Simulation summary

We ran r²SCAN on Tm2Cd2Zn15 (R-3m) and found that its fully quasi-harmonic mean linear thermal expansivity at T = 300 K computed with r2SCAN is 21.4 ppm/°C, its r²SCAN fraction of the positive part of CTE(300 K) compensated by modes with γi < 0 is 0.0 % and its E·⟨αL⟩² (⟨αL⟩ from r2SCAN at T = 300 K) is 49.2 J/(m³ K²). When NaBiO2 (P63/mmc) is calculated with PBE, the calculated E_gap is 0.38 eV. When SrCu3Sn4O12 (Im-3) is calculated with r²SCAN, the largest atomic magnetic moment is 0.68 μ_B, the saturation magnetization is 0.15 T and the ferromagnetic stabilization energy relative to the lowest competing magnetic order is 1 meV per magnetic atom. We ran r²SCAN+rVV10 on Rb2C6H (P-3m1) and found that its calculated density is 2.85 g/cc, its energy above the convex hull of competing phases is 3 meV atom⁻¹, its cohesive energy per atom is 5.69 eV/atom and its Fermi-level density of states is 0.21 per eV per atom. We ran r²SCAN with spin-orbit coupling on Tl2PbGeI6 (R3) and found that its VBM spin splitting (r2SCAN) is 0.000 meV, its Rashba parameter at the VBM (r2SCAN) is 0.11 eV Å, its single-axis spin fraction at the valence band edge in r²SCAN is 42 %, its overall uniaxial spin fraction at the valence band maximum in r²SCAN is 42 % and its conduction-band split-off energy (r2SCAN) is 0.803 eV. When A-lanthanum sesquioxide is calculated with PET-MAD-S 1.6 (machine-learned potential), the V/N is 16.3 Å³ per atom. Experimentally, La2O3 (Ia-3) has a volume of 18.62 Å³/atom (diffraction). We ran PET-MAD-S 1.6+D3(BJ) (machine-learned potential) on a sheet of 3R-WS2 (R3m) (4 layers) and found that its cleavage energy is 0.55 J/m2. We ran a Pourbaix diagram (r²SCAN, with tabulated energies of ions and oxides) on Ba6PdPt (P312) (pH: 7) and found that its Gibbs free energy relative to the stable Pourbaix phases at 1.23 V and pH 7 is 5.61 eV/atom, its atomic fraction lost to dissolution or gas evolution at pH 7 and 1.23 V (excluding O and H) is 75 % and its volume of O-bearing solid corrosion products normalized to the volume of material consumed (pH 7, 1.23 V) is 0.1. When LuSn3 (Pm-3m) is calculated with r²SCAN, the magnetic moment per atom is 0.00 μB per atom. When potassium tetraoxorhenate(VII) (I-42m) is calculated with r²SCAN, the V/N is 18.9 Å³ per atom. As measured, KReO4 (I41) has a volume of 16.84 Å³/atom (diffraction). When TaAu2 (P6/mmm) is calculated with r²SCAN, the V/N is 17.1 Å³ per atom. When L12 scandium trialuminide is calculated with PBEsol, the single-crystal elastic constant C44 is 75.77 GPa, the Hill-averaged Poisson ratio is 0.184, the longitudinal wave speed cL in a polycrystal is 7.830 km s⁻¹, the polycrystalline transverse sound velocity is 4.871 km s⁻¹ and the Debye temperature (elastic) is 623.0 K. Experimentally, ScAl3 (Pm-3m) has a Poisson's ratio of 0.201. When PbCdTe2 (P63mc) is calculated with MS2, the calculated Eg (direct) is 1.243 eV. We ran r²SCAN on CdZn3Se4 (P-43m) and found that its magnetic moment per atom is 0.00 μB per atom. We ran r²SCANh on Fr2AgBi (Cmcm) and found that its enthalpy of formation is -0.40 eV/atom. We ran PBE on Li2FeNbO6 (R3) and found that its V/N is 9.9 Å³ per atom. When MgBe2O3 (Cmc21) is calculated with r²SCAN, the compression modulus is 186 GPa. We ran PBE on LiI (Fm-3m) and found that its compression modulus is 20 GPa. Experimentally, it has a bulk modulus of 17.3 GPa (ultrasonic). When Cs2SiN2 (Ibam) is calculated with r²SCAN, the calculated density is 4.57 g/cc and the cohesive energy per atom is 3.74 eV/atom. When the (11-20) surface of NaCu4Sb2 (R-3m) (10.7 Å film) is calculated with PET-MAD-S 1.6 (machine-learned potential), the surface energy σ is 0.68 J/m2. We ran r²SCAN on ThIr2 (Fd-3m) and found that its calculated density is 18.11 g/cc, its energy above the convex hull of competing phases is 7 meV atom⁻¹, its cohesive energy per atom is 7.59 eV/atom and its Fermi-level density of states is 1.04 per eV per atom. We ran r²SCAN+rVV10 on NdIr2PtB2 (Cmmm) and found that its current spin polarization (I_maj − I_min)/(I_maj + I_min) is 0.0 %, its rms group velocity of electrons at the Fermi energy is 6.96 10⁵ m/s, its smallest unscreened plasma frequency for any polarisation direction is 3.32 eV, its ρλ product is 14.2 10⁻¹⁶ Ω m², its resistivity–mean free path product along the most favorable axis is 7.7 10⁻¹⁶ Ω m² and its resistivity–mean free path product along the least favorable axis is 29.6 10⁻¹⁶ Ω m². When LaMn9Si4 (I4/mcm) is calculated with PBE, the maximum local spin moment is 1.560 μ_B. When ZB gallium monoarsenide (+3% biaxial strain in the (001) plane) is calculated with PBEsol, the V/N is 23.4 Å³ per atom. In experiments on unstrained GaAs (F-43m), the volume is 22.59 Å³/atom (diffraction). We ran r²SCAN on U2BeC2 (I4/mmm) and found that its magnetic moment per atom is 0.55 μB per atom. We ran BEEF-vdW on LiAgMnS2 (Fdd2) and found that its calculated density is 3.92 g/cc. We ran HSE06 on Cs2ThCl6 (P-3m1) and found that its calculated direct band gap is 6.34 eV. When KLuO2 (R-3m) is calculated with HSE06, the calculated direct band gap is 5.45 eV. When AgTi3 (I4/mmm) is calculated with AM05, the calculated E_gap is 0.00 eV. When Li3LaP2 (P-3m1) is calculated with r²SCAN, the calculated density is 3.42 g/cc, the energy above the convex hull of competing phases is -17 meV atom⁻¹ and the cohesive energy per atom is 3.73 eV/atom. When PdZrSe2S2 (R-3m) (temperature: 300) is calculated with Boltzmann equation in r²SCAN+rVV10, the average lattice thermal conductivity at 300 K from the Boltzmann transport equation with r2SCAN is 16.64 W m⁻¹ K⁻¹, the lowest directional κL at 300 K (r2SCAN, phonon BTE) is 1.14 W m⁻¹ K⁻¹ and the wave-like tunneling fraction of the lattice thermal conductivity at 300 K from the Boltzmann transport equation with r2SCAN is 1 %. We ran r²SCAN+U on Li13Co6RuO20 (Cm) (remark: the magnetic order is undecided) and found that its largest atomic magnetic moment is 1.41 μ_B, its saturation magnetization is 0.00 T and its ferromagnetic stabilization energy relative to the lowest competing magnetic order is -2 meV per magnetic atom.